Calculated properties

Ca2Ru2B2C (space group C2/m) by DFT (r2SCAN) → mean interband ε2 from 800 to 2500 nm 18
CuAlSeS (space group I2_12_12_1) by hybrid DFT (HSE06) → calculated least direct gap 2.64 eV, calculated band gap with spin-orbit coupling 2.62 eV, density 4.13 g/cm³, energy above competing phases 9 meV/atom
Ba3Sc2Ge4O14 (space group C2) by hybrid DFT (HSE06) → calculated least direct gap 4.72 eV, calculated band gap with spin-orbit coupling 4.69 eV
PtSe2/BiTeCl heterobilayer by r2SCAN+rVV10 (remark: unreliable, as it has next to no gap) → binding energy 11.01 meV/Å², spacing 3.35 Å
CaLaAlGeN4 (space group P2_1) by r2SCAN+U, at the ground state's structure → estimated depth of Ce³⁺'s 5d level below the conduction band 0.53 eV
K6Fe3Br14 (space group P1) by hybrid DFT (HSE06) → calculated least direct gap 2.45 eV
wurtzite ZnS (space group P63mc) by DFT (r2SCAN) → mean electron effective mass 0.21 electron masses [experiment: electron mass = 0.28 m_e (experimental value quoted from Madelung's 1992 compilation)]
CoMn3O8 (space group R-3m), at 600 K by r2SCAN+U+rVV10 → lattice thermal conductivity (a) 62 W/(m K), lattice thermal conductivity (b) 62 W/(m K), lattice thermal conductivity (c) 2.5 W/(m K)
LaPtSi (space group I41md), -0.5% biaxial strain in the (001) plane by hybrid DFT (HSE06) → density of states within about 0.2 eV of the Fermi level 0.470 states/eV per atom, energy relative to the unstrained cell 0.490 meV/atom, mean in-plane stress, positive in tension -0.794 GPa
LaPd3(100) [Pm-3m] grown on TaN(100) [Fm-3m], lattice match 2 by r2SCAN+rVV10 → work of separation 2.68 J/m², shortest distance across 2.21 Å, contact potential 1.80 eV
HfCoAl (space group P-62m) by DFT (r2SCAN) → bulk modulus 149 GPa
PbF2 (space group Fm-3m) by BEEF-vdW → TO phonon at Γ 91.2 cm⁻¹ [experiment: zone-centre TO phonon = 106 cm⁻¹ (fluorite, 298 K)]
K3Np2PuTe6 (space group C2/m), Mössbauer hyperfine parameters of 237Np by r2SCAN+rVV10 → isomer shift against NpAl2 (Np) 24 mm/s
LaAgZnAs2 (space group P3m1) by PET-MAD-S 1.6 (machine-learned potential) → formation energy -0.8 eV per atom
FeAlTiO5 (space group Cmc21) by r2SCAN+U → formation energy -2.8 eV per atom
Rb3Mg2US6 (space group C2/m) by r2SCAN+rVV10 → mean Bader basin volume (Rb) 26.2 Å³, mean Bader basin volume (Mg) 6.0 Å³, mean Bader basin volume (U) 18.3 Å³, mean Bader basin volume (S) 31.6 Å³